| composition | unit cell volume [Å³], lab-measured |
|---|---|
| DyCoO3 (orthorhombic perovskite Pbnm, Pnma, 20 atoms per cell, 5.5 K, Pbnm setting, powder neutron diffraction) | 206.5 |
| YbNiSn (Pnma, 12 atoms per cell, X-ray powder diffraction) | 235.4 |
| TlNiF3 (6L hexagonal perovskite, P63/mmc, 30 atoms per cell) | 429.8 |
| Li3InB2O6 (P21/c, Z = 4, diffraction) | 464.4 |